Computed values

[r2SCAN+D3(BJ)] AgCuCdSiSe4 in I-4: calculated minimum direct band gap = 0.721 eV
[evGW@r2SCAN] AgHfNbO5 in C2/c: calculated minimum direct band gap = 4.684 eV
[AK13] Mg2HgZnTe4 in Pm: calculated minimum direct band gap = 1.475 eV
[WC] TaNO in C2/m, +1.6% biaxial strain parallel to (100), zero out-of-plane strain: calculated minimum direct band gap = 2.301 eV [lab value: unstrained TaNO (C2/m): smallest direct gap 2.59 eV (powder, optical)]
[HSE06+D3] C4H20B4Cl2P2O6 in P-1: calculated minimum direct band gap = 5.438 eV
[HISS] CsPbBiBr6 in P312: calculated minimum direct band gap = 4.266 eV
[r2SCAN0] BaAs2O6 in C2/c: calculated minimum direct band gap = 5.979 eV
[DD-PBE0] Ga2AlAs3 in P3m1, biaxially strained by +1.2% in the (0001) plane: calculated minimum direct band gap = 1.061 eV
[PBE0] Cu2HgSnTe4 in I-42m, +3% biaxial strain parallel to (100), zero out-of-plane strain (remark: doubtful: the run may have ended in a false, metastable or unconverged electronic or spin state): calculated minimum direct band gap = 0.201 eV
[r2SCAN+rVV10] AuCuBi2O2S2 in P-4m2: calculated minimum direct band gap = 0.842 eV
[N12-SX] ZnGeO3 in Cmcm (remark: doubtful): calculated minimum direct band gap = 4.038 eV
[LC-ωPBE] PbTe2 in Pnnm: calculated minimum direct band gap = 4.919 eV